Computed values

At the MACE-MPA-0 (machine-learned potential) level, magnesium ditantalate (P42/mnm) shows a volume of 12 Å³/atom. Experiment gives it a volume of 11.38 Å³/atom (diffraction).